Computed values

Within MS-PBEl, Mg₃Zn₄S₅Se₂ (#160) (remark: doubtful: it includes the strain energy of another functional's geometry) is found to have an energy of formation of -1.0 eV/atom.
C15 ZrMo₂ (#227) was studied in r²SCAN, where its energy of formation equals -0.1 eV/atom. In experiments on it, the formation enthalpy is -17.4 kJ/mol (powder, high-temperature direct synthesis calorimetry).